HSE06 predicts that Cu(O2)(SeO3) (P2_1/c, monoclinic) has a theoretical least direct gap of 3.36 eV. HSE06 predicts that FeInO4 (P2_1/c, monoclinic) has a net magnetic moment of 0.50 μB per atom. r2SCAN + SOC gives Bi3AsTe6 (R3m) (remark: The undoped crystal's own electrons and holes change the coefficient by 10 μV/K or more up to 10¹⁹ per cm³ at 300 K, up to 10²⁰ at 600 K and up to 10²⁰ at 900 K, and the second set's often at heavier doping and lower temperature too. Those values, of which some even have their sign reversed, hang on the gap, and on giving electrons and holes the same relaxation time. r2SCAN usually makes a gap too narrow. HSE06 gives these bands a gap of 0.07 eV) a undoped conductivity over relaxation time (a, 600 K) of 3.9 ×10¹⁸ per Ω m s, a undoped conductivity over relaxation time (a, 900 K) of 7.9 ×10¹⁸ per Ω m s and a undoped conductivity over relaxation time (c, 600 K) of 1.0 ×10¹⁸ per Ω m s. r2SCAN predicts that the (001) surface of MgScZr (P4/nmm) (13.4 Å film) has a mean distance to the nearest neighbour of 3.101 Å, a distance between the film's outermost nuclei of 10.92 Å and a shortest distance between two atoms of 3.092 Å. HSE06 predicts that Mg2AlBiO6 (R3, rhombohedral) has a theoretical band gap of 2.92 eV. r2SCAN gives LaZn2AlSi (Imm2, orthorhombic) an interband ε2 (3 eV) of 18 and an interband ε2 (5 eV) of 7.3. r2SCAN predicts that SrPdCuGa (R3m, rhombohedral) has a bulk modulus of 62 GPa. r2SCAN predicts that LuMn5Al7 (Imm2, orthorhombic) has a bulk modulus of 88 GPa. r2SCAN gives ScPtAu2 (P4mm, tetragonal) a field gradient Vzz (Sc) of 1.59 ×10²¹ V/m², a field gradient's asymmetry (Sc) of 0.00, a quadrupole coupling size (Sc) of 8.44 MHz and a highest NQR line (Sc) of 1.81 MHz. PBEsol gives Na2PbSnCl6 (R3) a bulk modulus of 20 GPa. r2SCAN+rVV10 predicts that a W (111) (Pm-3n)/ZrO2 (111) (Fm-3m) junction has a shortest distance across of 2.00 Å and an interface dipole of 0.07 eV. r2SCAN predicts that Sc2Ni3Al9 (C2/c, monoclinic) has a field gradient Vzz (Sc) of -0.61 ×10²¹ V/m², a field gradient's asymmetry (Sc) of 0.76, a quadrupole coupling size (Sc) of 3.24 MHz and a highest NQR line (Sc) of 0.650 MHz. HSE06 gives Rb2Eu(CO3)2 (R-3m, rhombohedral) a theoretical least direct gap of 2.78 eV. When Ba2SiSe4 (monoclinic, P21/m) is measured, the density is 4.9 g/cm³ (calculated from X-ray cell). r2SCAN+rVV10 gives Ba2SiSe4 (P2_1/c, monoclinic) an energy above hull of 25 meV/atom, a cohesive energy of 4.56 eV/atom and a density of 4.87 g/cm³. r2SCAN predicts that BaLaAg2 (P4/mmm, tetragonal) has a plasma frequency of 3.95 eV, a rms Fermi velocity of 4.02 ×10⁵ m/s, a resistivity times mean free path of 13.6 ×10⁻¹⁶ Ω m², a lowest plasma frequency of 3.71 eV, a highest plasma frequency of 4.07 eV and a resistivity times mean free path along best axis of 13.0 ×10⁻¹⁶ Ω m². r2SCAN with HSE06 band edges gives the point defect H_i in YVO4 (Cmcm, orthorhombic) (under the most favorable growth conditions for the defect) a formation energy with Fermi level at valence band top (charge +1) of -2.47 eV, a formation energy with Fermi level at valence band top (charge 0) of 1.13 eV and a formation energy with Fermi level at valence band top (charge -1) of 6.23 eV. r2SCAN gives ThTcAl (Pnma, orthorhombic) a theoretical band gap of 0.00 eV. HSE06 predicts that IrWO5 (Amm2, orthorhombic) has a formation energy of -1.30 eV per atom. r2SCAN predicts that Ba3In2WO9 (P-3m1, trigonal) has an energy above hull of 8 meV/atom, a cohesive energy of 5.57 eV/atom, a density of 7.42 g/cm³ and a formation energy with spin-orbit coupling of -2.603 eV/atom. r2SCAN predicts that LaYCu2O2Te2 (P4mm) has an electron Frohlich coupling of 2.27, an electron polaron binding of 76 meV, a hole Frohlich coupling of 1.37, a hole polaron binding of 47 meV and a mean longitudinal polar phonon of 33 meV. r2SCAN predicts that BiZn2VO6 (P-1, triclinic) has a shear modulus of 33.5 GPa, a Young's modulus of 88.7 GPa, a Poisson ratio of 0.32, a density of 6.22 g/cm³, a hydrostatic bulk modulus of 80.7 GPa and a universal anisotropy index of 0.56. rev-vdW-DF2 gives SiSeS (Pmmn) a volume of 22.7 Å³ per atom. r2SCAN+rVV10 gives BiAlSe3 (Ama2, orthorhombic) a quadrupole coupling size (Al) of 7.19 MHz and a highest NQR line (Al) of 2.09 MHz. r2SCAN+rVV10 predicts that Cs3Sb2I6Br3 (P-3m1, trigonal) has a mean Bader charge (Cs) of 0.86 e, a mean Bader charge (Sb) of 1.16 e, a mean Bader charge (I) of -0.49 e and a mean Bader charge (Br) of -0.65 e. r2SCAN gives Ca3PuO6 (R-3, rhombohedral) an energy above hull of 0.0 meV/atom, a cohesive energy of 5.80 eV/atom, a density of 5.09 g/cm³ and a formation energy with spin-orbit coupling of -3.200 eV/atom. HSE06 gives the point defect Tb_Ba in Ba2ZnSb2 (Ibam, orthorhombic) (remark: 4f levels left out) a transition level above valence band (+1/0) of 0.77 eV and a transition level below conduction band (+1/0) of 0.03 eV. G0W0 from r2SCAN predicts that Ga3SbO6F2 (P-31c) has a theoretical band gap by G0W0 of 5.51 eV. HSE06 + SOC predicts that electrons in Hg3BeTe4 (P-43m) has a highest power factor over relaxation time (with a coefficient of at least 100 microvolt per K, 600 K) of 2.6 ×10¹⁰ W/(m K² s) and a highest power factor over relaxation time (with a coefficient of at least 100 microvolt per K, 900 K) of 6.8 ×10¹⁰ W/(m K² s). Measurements on CO2 (Pa-3) find a volume of 14.82 Å³/atom (150 K, diffraction). the RPA on the volume (on r2SCAN's orbitals) gives CO2 (I-42d, tetragonal) a volume by the RPA of 7.49 Å³ per atom. r2SCAN gives Gd3InO6 (R-3, rhombohedral) (300 K) a lattice thermal conductivity of 11 W/(m K), an isotopically pure lattice thermal conductivity of 11 W/(m K), a lattice thermal conductivity in 100 nm grains of 5.3 W/(m K), a lattice thermal diffusivity of 4.7 mm²/s, an isochoric heat capacity of 2.28 MJ/(m³ K) and a heat capacity weighted anharmonic linewidth percent of frequency of 1.7. r2SCAN+rVV10 shifted to the HSE06 gap predicts that Cs2GeCl4 (I4/mmm, tetragonal) has a theoretical onset above band gap of 0.00 eV, an onset of direct absorption at 10 per μm of 2.24 eV, a direct absorption at 589 nm of 0.00 per μm and an efficiency of an ideal solar cell 0.5 μm thick by direct absorption of 19.9 %. r2SCAN+rVV10 gives Fm-3m Pt(111) on P3121 AlAsO4(0001) (remark: this method failed a lab check: work of separation) a work of separation of 0.84 J/m².